Reported measurements

composition, source, unit-cell volume
"Sb2TeSe2 (hexagonal, R-3m, hexagonal axes, 15 atoms per cell, single crystal, approximate, end of single-phase solid solution range)", experimental, "433.7 Å³, or 28.91 Å³ per atom"
"RbNb3VCl11 (Pnma, 64 atoms per cell, 293 K, diffraction)", experimental, "1495 Å³, or 23.35 Å³ per atom"
"PH3O4 (P212121, 64 atoms per cell, 295 K, diffraction)", experimental, "551.1 Å³, or 8.61 Å³ per atom"
"Rb2TeCl6 (Fm-3m, Z = 4, diffraction)", experimental, "1072 Å³, or 29.77 Å³ per atom"